Simulation summary

| Formula | Space group | Case | Method | Remark | Result | experiment |
|---|---|---|---|---|---|---|
| Mg2Zn2Al3 | C2/m | - | DFT (r2SCAN) | - | mean Bader charge (Mg) 1.55 e; mean Bader charge (Zn) -1.69 e; mean Bader charge (Al) 0.09 e | - |
| zinc gallate spinel | - | - | optB88-vdW | - | isotropic shear modulus 79.2 GPa; isotropic Young's modulus 206 GPa; isotropic Poisson's ratio 0.304; elastic constant C11 241 GPa; elastic constant C12 143 GPa; elastic constant C13 143 GPa | Young's modulus 227 GPa (polycrystal) |
| ErCoSi(100) surface | No. 62 | outermost layer Er, subsurface Co | DFT (r2SCAN) | - | work function 2.55 eV | - |
| Sr10Fe10O27 | Pmm2 | - | r²SCAN+U | - | electrons per atom (filled shells, Fe 3d) 5.7; band centre from the Fermi level (filled shells, Fe 3d) -5.77 eV; electrons per atom (filled shells, O 2p) 5.2; band centre from the Fermi level (filled shells, O 2p) -2.89 eV | - |
| Y5Zn2Sb | I4/mcm | - | DFT (r2SCAN) | - | elastic constant (C11) 111 GPa; elastic constant (C12) 29.7 GPa; elastic constant (C13) 45.1 GPa; elastic constant (C33) 85.6 GPa; elastic constant (C44) 46.4 GPa; elastic constant (C66) 28.8 GPa | - |
| K2ZnCl2Br2 | No. 139 | - | DFT-PBEsol | doubtful | hole mass (harmonic mean over directions) 1.654 m_e | - |
| GaAlS2 | C2/c | - | r²SCAN+rVV10 | - | mean electron effective mass 0.52 m_e | - |
| TlPuSiS4 | No. 2 | - | r²SCAN+rVV10 | - | formation energy -1.26 eV/atom | - |
| BaHgGa2Al | No. 119 | using the BaZnGa2Al cell parameters | DFT (LDA) | - | density of states within about 0.2 eV of the Fermi level 0.260 states/eV per atom | - |
| Na2Cu(OH)4 (sodium tetrahydroxocuprate(II)) | No. 33 | - | DFT (r2SCAN) | - | rms displacement along one axis at 298 K (Na) 0.120 Å; rms displacement along one axis at 298 K (Cu) 0.097 Å; rms displacement along one axis at 298 K (O) 0.117 Å; rms displacement along one axis at 298 K (H) 0.173 Å | - |
| C10H7Br2NO3S | No. 2 | - | r²SCAN+rVV10 | - | calculated band gap 2.81 eV | - |
| RhPt2 | No. 164 | - | DFT (r2SCAN) | - | interband ε2 (0.5 eV) 210; interband ε2 (0.75 eV) 124; interband ε2 (1 eV) 73; interband ε2 (1.25 eV) 44; interband ε2 (1.5 eV) 35; interband ε2 (2 eV) 22 | - |